DFT results

crystal  space group  method  atomic volume [Å3/atom]  measured
TiS2  C2/m  PBEsol  18.2  TiS2 (P-3m1): volume = 19.14 Å³/atom (diffraction)
La2PtCu  P21/m  r2SCAN  25.2  -
CdZnTe2  Pna21  HSE06+D3  30.4  -
Al₃GdPb₂O₈  Pn-3m  r2SCAN  15.2  volume = 15.04 Å³/atom (diffraction)
W3Se3S2Te  Cm  rev-vdW-DF2  20.5  -
Cu₆GdLaCa  P6/mmm  r2SCAN  19.4  -
LuInO3  P63cm  HSE06  13.6  -
Mg₂SeTe  R3m  PBEsol  29.6  -